We ran r2SCAN meta-GGA on Rb2CuSb (Cmcm) and found that its magnetic moment is 0.0 μB/atom.

We ran r²SCAN+D4 on WTeBr4 (I4, #79) and found that its magnetic moment is 0.0 μB/atom.

We ran r²SCAN+rVV10 on the cesium hafnium fluoride Cs2HfF6 (P-3m1, #164) and found that its ρ_calc is 5.48 g cm⁻³, its energy above the convex hull of competing phases is -40 meV per atom and its E_coh is 5.27 eV/atom.

We ran r2SCAN meta-GGA on Ag3WO3F3 (R3, #146) and found that its ρ_calc is 7.25 g cm⁻³, its energy above the convex hull of competing phases is -24 meV per atom and its E_coh is 4.42 eV/atom.

When the lanthanum nickel cobalt oxide La2NiCoO6 (R-3, #148) (double counting: following, kelvin: 600) is calculated with PBEsol+DMFT at 600 K, paramagnetic, the paramagnetic DFT+DMFT gap is 0.4 eV, the largest screened local moment along one axis from paramagnetic DMFT is 1.7 μ_B and the largest instantaneous local magnetic moment along one axis from DMFT is 1.79 μ_B.

When InAlSiO4 (Pna2_1, #33) is calculated with r²SCAN with independent particles and HSE06's gap, at long wavelengths, the independent-particle birefringence Δn in the long-wavelength limit is 0.193 and the zero-frequency IPA refractive index n(0) is 1.91.

When A15 Nb3Si (Pm-3n) is calculated with DFT (PBEsol), the density of states within about 0.2 eV of the Fermi energy is 1.249 states/eV per atom, the G_Hill is 91.69 GPa, the modulus of elasticity (Hill average) is 238.0 GPa, the c11 is 352.3 GPa, the c12 is 118.6 GPa and the c44 is 77.91 GPa.

When the Li-Mg-Bi compound Li3Mg2Bi2 (C2/m, #12) is calculated with DFT (PBEsol), the V/N is 23 Å³/atom.

We ran DFT (PBE) on the potassium bismuth titanium oxide KBiTi2O6 (I4mm, #107) and found that its ΔHf is -2.4 eV/atom.

We ran PBE+D3(BJ) on ordered AlP0.5Sb0.5 (P3m1, #156) (-1.5% biaxial strain parallel to (0001)) and found that its V/N is 24 Å³/atom.

When colquiriite-type LiCaFeF6 is calculated with r2SCAN meta-GGA, the ΔHf is -3.3 eV/atom.

We ran r2SCAN meta-GGA on the calcium gallium arsenide CaGa2As2 (R-3m, #166) and found that its elastic shear modulus is 44 GPa and its E-modulus is 107 GPa.

When P substituting for Ge (site 3 of 5) in Si3Ge5 (P3m1) (20% P) is calculated with HSE06 hybrid DFT, the calculated highest occupied to lowest unoccupied eigenvalue gap is 0.000 eV.

We ran PBEsol on HSE06 bands + spin-orbit coupling on AlBAs2 (P-4m2, #115) and found that its hole mobility at 300 K averaged over directions in the strained plane is 864.7 cm2/V·s.

We ran DFT (PBEsol) on the La-In compound LaIn2 (P6_3/mmc, #194) (using the SrIn2 cell parameters) and found that its calculated energy band gap is 0.0 eV.

When cubic perovskite LaAlO3 is calculated with r2SCAN meta-GGA (remark: doubtful), the directionally averaged hole effective mass (harmonic mean) is 0.909 m_0.

When the potassium vanadium fluoride KV2F6 (Fm-3m, #225) is calculated with r2SCAN meta-GGA, the ρ_calc is 3.34 g cm⁻³, the E_coh is 4.93 eV/atom and the DOS at the Fermi level is 0.53 per eV per atom.

When NiAs-type MnSb (P6_3/mmc, #194) is calculated with r2SCAN meta-GGA, the max. atomic moment is 3.88 μ_B, the spontaneous magnetization is 1.00 T, the spin polarization ratio at the Fermi energy (absolute value) is 4 % and the energy of the lowest non-ferromagnetic order relative to the ferromagnetic state is 77 meV per magnetic atom. Experimentally, it has an ordered moment of 3.3 μB (powder, for Mn, 293 K, form factor extrapolated to H = 0, neutron diffraction) and a saturation magnetisation of 0.892 T (298 K).

When MnTcO3 (R3c) is calculated with r²SCAN+U, the ρ_calc is 6.03 g cm⁻³ and the energy above the convex hull of competing phases is 3 meV per atom.

When Li7Bi2S2Br9 (I4/mmm, #139) is calculated with HSE06 hybrid DFT, the calculated energy band gap is 1.4 eV.

We ran HSE06 hybrid DFT on the potassium palladium fluoride KPd2F6 (R-3, #148) and found that its V/N is 16 Å³/atom.

We ran GFN1-xTB (tight binding) on wurtzite BP (-2.4% biaxial strain parallel to (11-20)) and found that its V/N is 12 Å³/atom. When unstrained BP (F-43m) is measured, the volume is 11.77 Å³/atom (diffraction).

When the lithium cobalt chloride Li2CoCl4 (Cmmm, #65) is calculated with r2SCAN meta-GGA, the ΔHf is -1.6 eV/atom.

We ran DFT (PBE) on the iron cobalt boride FeCoB4 (P2_1/m, #11) and found that its magnetic moment is 0.1 μB/atom.

We ran DFT (PBEsol) on rock-salt AgBr (Fm-3m) and found that its V/N is 23 Å³/atom. When AgBr (Fm-3m) is measured, the volume is 24.07 Å³/atom (diffraction).

We ran DFT (PBEsol) on Lu2VAsO8 (I-4m2) and found that its G_Hill is 59.03 GPa, its modulus of elasticity (Hill average) is 156.1 GPa, its highest phonon frequency at q = 0 for the cell used in the calculation is 899.8 1/cm, its ΔE_mix vs. I41/amd LuVO4 and I41/amd LuAsO4 is 0.299 meV per atom, its Poisson's ratio (Hill) is 0.322 and its longitudinal sound speed in the polycrystalline material is 5.842 km/s.

We ran r2SCAN meta-GGA on the lithium hydride Li5H3 (P-3m1, #164) and found that its minimum plasma energy over polarizations is 0.63 eV, its solar absorptivity of a planar surface is 34 %, its localised surface plasmon Q factor (−ε1/ε2) for 633 nm light is 8.92, its reflectance (633 nm) is 92 % and its visible light transmission (VLT) at 10 nm film thickness is 96 %.

We ran anisotropic Eliashberg theory in PBEsol on the yttrium magnesium palladium arsenide YMgPd2As2 (P6_3/mmc, #194) and found that its Tc obtained by solving the anisotropic Eliashberg equations is 3.4 K.

We ran DFT (PBEsol) on the lanthanum selenide LaSe (Fm-3m, #225) (using the LaSb cell parameters) and found that its bulk modulus B is 25 GPa.

We ran r2SCAN meta-GGA on the lithium nickel copper silicide Li3Ni2CuSi2 (P-4m2, #115) and found that its V/N is 11 Å³/atom.

We ran rev-vdW-DF2 on Sn2CdO3 (Cmme) (on the lattice of Sn2ZnO3) and found that its calculated energy band gap is 0.0 eV.

We ran HSE06 hybrid DFT on BaZr(BO3)2 (R-3m) and found that its calculated energy band gap is 5.7 eV.